First-principles data

formula, symmetry, case, theory, remark, result, measured
RbHgPuS₃, Cmcm, -, r²SCAN+rVV10, -, mean Bader effective charge Q_B of Rb 0.84 e; mean Bader effective charge Q_B of Hg 0.37 e; mean Bader effective charge Q_B of Pu 1.81 e; mean Bader effective charge Q_B of S -1.01 e, -
CaLaCr₂O₆, Pmn2₁, -, HSE, -, calculated electronic band gap 1.65 eV, -
SrPd₅Si₂, Immm, -, r²SCAN, -, modulus of rigidity (G) 48.3 GPa; Young modulus 127 GPa; ν 0.32; crystallographic density D_x 8.15 g cm⁻³; bulk modulus (K) 113 GPa; Ranganathan–Ostoja-Starzewski anisotropy index 0.51, -
MgAl₂TeO₆, C2/c, -, r²SCAN, -, hull distance 72 meV atom⁻¹; cohesive energy of the solid 5.37 eV/atom; crystallographic density D_x 4.35 g cm⁻³; formation energy per atom including spin-orbit coupling -2.539 eV/atom, -
CaHgAl₂Br₈, R3̄, -, HSE, -, calculated minimum vertical gap between the valence and conduction bands 3.86 eV; calculated band gap with SOC 3.76 eV; calculated E_g^dir (with SOC) 3.87 eV, -
Sc3N2, P-3m1, +1% biaxial strain in the (0001) plane, GGA-PBEsol, -, lowest zone-centre optic mode frequency (negative when imaginary) 151.7 cm^-1, -
argutite (GeO₂), -, "(110) biaxial strain, ε = -1.5%", PET-OMAD-S (machine-learned potential), -, atomic volume 9.2 Å3/atom, unstrained GeO2 (P42/mnm): volume = 9.26 Å³/atom (diffraction)
a-CoNbPC (atomic ratio Co:Nb:P:C = 72:6:17:5), -, -, r²SCAN, a learned potential made the glass, dens. 8.085 g cm⁻³; formation energy E_f -0.067 eV/atom, -
Pd₆Au₃Sb, P2₁/m, -, HSE, -, calculated electronic band gap 0.00 eV, -
Rb₄RhSCl₁₂, P4/mmm, -, r²SCAN+rVV10, -, "normalized volume derivative of the magnetic moment, (V/M)(dM/dV) 0.67", -
tetragonal In(001) deposited on W(100) (Pm3̄n), -, -, r²SCAN+rVV10, -, work per unit area to separate the interface into two free surfaces 2.94 J m⁻²; smallest cross-interface atomic separation 2.79 Å; ΔΦ (film relative to the substrate) -0.488 eV, -
CaZn2As2, P-3m1, "Zn vacancy, in the growth that favours it most", r²SCAN with HSE06 band edges, -, defect formation energy at the valence band maximum (q = 0) 1.26 eV; defect formation energy at the valence band maximum (q = -1) 1.28 eV; defect formation energy at the valence band maximum (q = -2) 1.34 eV, -